Simulation summary

BeAs2 (space group C2/c) by r²SCAN -> highest phonon frequency 603 cm-1, mean phonon frequency 291 cm-1, Debye temperature of the mean phonon frequency 559 K, widest phonon gap 197 cm-1, zero point energy 54.2 meV/atom, isochoric specific heat at 298 K 0.388 J/(g K)
Cs3Sb2Br9 (space group P-3m1) by MS2 -> volume 39 Å³ per atom [expt.: volume 37.80 Å³/atom (diffraction)]
TiRb2SeS2 (space group Cmcm) by r2SCAN+rVV10 -> volume 29 Å³ per atom
tetragonal SrO2(001) covered by CsCl-type PrMg(100) by r2SCAN+rVV10 -> shortest distance across 1.98 Å, interface dipole -1.30 eV